Formula  Symmetry  System  Functional  Cell volume per atom [Å3/atom]  experiment
InGa4N2As3  No. 160  +1.2% uniaxial strain along [11-20]  PBEsol  18.9  -
Si2CO2  No. 1  -  r²SCAN+rVV10  13.5  -
NaCaPt4  No. 216  -  r²SCAN  18.1  -
Fe3In  No. 221  -  MS-B86bl  13.6  -
ZrPtAl2  No. 62  -  r²SCAN  16.9  -
Zn2HfGeO6  C2/m  -  r²SCAN  12.3  -
YLu  P-3m1  4 + 4 superlattice  r²SCAN  31.2  -
Co4ZnGa3  No. 123  -  r²SCAN  11.7  -
LaY2Te3  Immm  -  r²SCAN+rVV10  30.5  -
Ba2PdO3  No. 71  -  MACE-MPA-0 (machine-learned potential)  18.2  volume 17.39 Å³/atom (diffraction)
Ga3P2As  No. 12  -  PBEsol  21.1  -
Ca2Pd2Zn  Immm  -  r²SCAN  21.2  -
Ti7In4  R-3m  +0.5% uniaxial strain along [0001]  PBEsol  18.6  -
Sc5Zn2Sn  No. 140  -  r²SCAN  21.3  -
CoRh3Cu4Al8  No. 44  +0.75% biaxial strain in the (001) plane  PET-OMat-S (machine-learned potential)  13.4  -
ScZrIr2  C2/m  -  PBEsol  16.8  -
Ti3Co2PdSi3  No. 38  -  PBEsol  13.2  -
NbSn2S6  No. 148  -  r²SCAN+rVV10  22.6  -
B19 MoRh  -  +2.4% uniaxial strain along [010]  BEEF-vdW  15.1  -
NiPd3Ga2  No. 72  -  r²SCAN  14.3  -
ZrTiAs  I4/mmm  -  HSE06  17.5  -
Mg2AgIn  P4/mmm  -  r²SCAN  20.3  -
KCo2Ge2  No. 139  -  r²SCAN  19.4  -
Ni5Pt4Cu4  No. 87  -  r²SCAN  12.4  -